PET-OMAD-S (machine-learned potential) run on HgMg2Ge (Fm-3m) finished: minimum optical phonon frequency ω_min at the Γ point (imaginary modes negative) = 74.86 cm-1, isotropically averaged linear thermal expansion coefficient (TEC) at 300 K = 26.80 ppm/K, Grüneisen coefficient at a temperature of 300 K = 2.072, heat capacity Cp at 300 K = 101.12 J/(mol K), third-law entropy at 298.15 K = 175.60 J/(mol K)
r2SCAN run on Rh2O3 (Pbcn) finished: vib. entropy (50 K) = 2.0 J/(mol K), vib. entropy (100 K) = 12.5 J/(mol K), vib. entropy (200 K) = 43.0 J/(mol K), vib. entropy (298 K) = 73.5 J/(mol K), vib. entropy (600 K) = 145.5 J/(mol K), vib. entropy (1000 K) = 205.5 J/(mol K)
PBEsol+DMFT run on Al4Cu2Fe (R-3m) finished: linear specific heat coefficient γ = 7.007 mJ/(mol K²)
r2SCAN run on BiMg2Sc (P4/mmm) finished: formation energy relative to the convex hull = 147 meV/atom, cohesive energy = 2.71 eV per atom, density of states at the Fermi energy = 0.68 per eV per atom, bare electronic specific heat coefficient γ = 6.40 mJ/(mol K²), ρ_calc = 5.39 g/cm³, E_form (SOC) = -0.250 eV per atom
r2SCAN+rVV10 run on P (Pmna) finished: formation energy relative to the convex hull = 29 meV/atom, cohesive energy = 3.52 eV per atom, density of states at the Fermi energy = 0.009 per eV per atom, bare electronic specific heat coefficient γ = 0.02 mJ/(mol K²), ρ_calc = 2.46 g/cm³ [observed: P (white, I-43m): cohesive energy 316.5 kJ/mol (298 K, standard enthalpy of atomization), density 1.828 g/cm³ (293 K)]
r2SCAN run on Rh3CoZr4 (Pm) finished: formation energy relative to the convex hull = 42 meV/atom, cohesive energy = 6.17 eV per atom, density of states at the Fermi energy = 0.49 per eV per atom, bare electronic specific heat coefficient γ = 9.28 mJ/(mol K²), ρ_calc = 8.61 g/cm³
r2SCAN run on Ti6Na2O13 (C2/m) finished: vib. entropy (50 K) = 27 J/(mol K), vib. entropy (100 K) = 101 J/(mol K), vib. entropy (200 K) = 262 J/(mol K), vib. entropy (298 K) = 405 J/(mol K), vib. entropy (600 K) = 716 J/(mol K), vib. entropy (1000 K) = 970 J/(mol K) [observed: standard entropy 398.6 J/(mol K) (powder, 298.15 K, low-temperature calorimetry by Stuve)]
r2SCAN run on CdO (P63/mmc) finished: vib. entropy (50 K) = 6.4 J/(mol K), vib. entropy (100 K) = 18.4 J/(mol K), vib. entropy (200 K) = 39.8 J/(mol K), vib. entropy (298 K) = 56.0 J/(mol K), vib. entropy (600 K) = 88.2 J/(mol K), vib. entropy (1000 K) = 113.2 J/(mol K) [observed: CdO (fcc, Fm-3m): standard entropy 54.8 J/(mol K) (298 K)]
first-order quasi-harmonic phonons in HSE06 (with r2SCAN's k-mesh correction) run on Al4SbAs3 (P-43m) finished: orientationally averaged CLTE at T = 300 K calculated with HSE06 = 4.3 ppm/K, HSE06 mean CLTE, 300 K to 1000 K = 5.1 ppm/K, Grüneisen γ (300 K, HSE06) = 0.60, isochoric temperature derivative of pressure at 300 K from the HSE06 hybrid functional = 0.89 MPa/K, Reuss bulk modulus BR at 300 K (HSE06) = 68.3 GPa, HSE06 isobaric heat capacity at 300 K = 177.6 J/(mol K)
r2SCAN run on Ni-doped Cu3Sb (Ni on 4/18 Cu sites) finished: relative formation volume = -14.4 %, enthalpy of formation = 0.0407 eV/atom, signed distance to the convex hull of competing phases (negative if stable) = 0.13 eV/atom
r2SCAN run on RbClO3 (R3m) finished: vib. entropy (50 K) = 24.0 J/(mol K), vib. entropy (100 K) = 61.0 J/(mol K), vib. entropy (200 K) = 111.0 J/(mol K), vib. entropy (298 K) = 145.5 J/(mol K), vib. entropy (600 K) = 218.5 J/(mol K), vib. entropy (1000 K) = 278.0 J/(mol K) [observed: standard entropy 152 J/(mol K) (298 K)]
PBEsol+DMFT run on A15 PdV3 finished: linear specific heat coefficient γ = 26.996 mJ/(mol K²)
PBEsol+DMFT run on Al3CoTi2 (R-3m) finished: linear specific heat coefficient γ = 18.120 mJ/(mol K²)
r2SCAN run on Y2OS2 (P21/c) finished: vib. entropy (50 K) = 8.5 J/(mol K), vib. entropy (100 K) = 35.0 J/(mol K), vib. entropy (200 K) = 89.0 J/(mol K), vib. entropy (298 K) = 130.5 J/(mol K), vib. entropy (600 K) = 211.5 J/(mol K), vib. entropy (1000 K) = 274.0 J/(mol K)
r2SCAN run on SrCrIn5 (P4/mmm) finished: formation energy relative to the convex hull = 81 meV/atom, cohesive energy = 2.68 eV per atom, density of states at the Fermi energy = 0.38 per eV per atom, bare electronic specific heat coefficient γ = 6.30 mJ/(mol K²), ρ_calc = 6.54 g/cm³
r2SCAN run on AlPdCoMn (F-43m) finished: formation energy relative to the convex hull = 20 meV/atom, cohesive energy = 4.45 eV per atom, density of states at the Fermi energy = 0.23 per eV per atom, bare electronic specific heat coefficient γ = 2.12 mJ/(mol K²), ρ_calc = 7.80 g/cm³
r2SCAN run on PtIr3Mg2Ge4 (P-4m2) finished: formation energy relative to the convex hull = 121 meV/atom, cohesive energy = 4.99 eV per atom, density of states at the Fermi energy = 0.38 per eV per atom, bare electronic specific heat coefficient γ = 9.1 mJ/(mol K²), ρ_calc = 10.82 g/cm³, E_form (SOC) = -0.373 eV per atom
r2SCAN, quasi-harmonic to first order, at constant pressure, with the electrons' part, if any run on Ti4YN6 (Cmcm) finished: CP (r²SCAN, T = 300 K) = 206 J/(mol K)
r2SCAN run on Ni3La4C5 (C2/m) finished: formation energy relative to the convex hull = 0.0 meV/atom, cohesive energy = 5.97 eV per atom, density of states at the Fermi energy = 0.48 per eV per atom, bare electronic specific heat coefficient γ = 13.6 mJ/(mol K²), ρ_calc = 6.51 g/cm³
r2SCAN run on CoRhSi (P4/nmm) finished: formation energy relative to the convex hull = 60 meV/atom, cohesive energy = 5.47 eV per atom, density of states at the Fermi energy = 0.38 per eV per atom, bare electronic specific heat coefficient γ = 2.73 mJ/(mol K²), ρ_calc = 8.55 g/cm³
r2SCAN run on Sr2Pd3CuGe4 (P-4m2) finished: formation energy relative to the convex hull = 8 meV/atom, cohesive energy = 4.17 eV per atom, density of states at the Fermi energy = 0.48 per eV per atom, bare electronic specific heat coefficient γ = 11.4 mJ/(mol K²), ρ_calc = 7.20 g/cm³
r2SCAN run on Nb4AuSiC2 (P-6m2) finished: formation energy relative to the convex hull = 100 meV/atom, cohesive energy = 6.66 eV per atom, density of states at the Fermi energy = 0.48 per eV per atom, bare electronic specific heat coefficient γ = 9.04 mJ/(mol K²), ρ_calc = 8.88 g/cm³, E_form (SOC) = -0.534 eV per atom
r2SCAN run on ReY3B7 (Cmcm) finished: formation energy relative to the convex hull = 0.0 meV/atom, cohesive energy = 6.42 eV per atom, density of states at the Fermi energy = 0.30 per eV per atom, bare electronic specific heat coefficient γ = 7.7 mJ/(mol K²), ρ_calc = 6.70 g/cm³, E_form (SOC) = -0.662 eV per atom
r2SCAN+rVV10 run on amorphous Mg/La-doped HfO2 (10 cation % Mg and 5 cation % La) (remark: a learned potential made the glass) finished: vibrational entropy (300 K) = 2.45 k_B per atom, zero-point energy = 66.9 meV/atom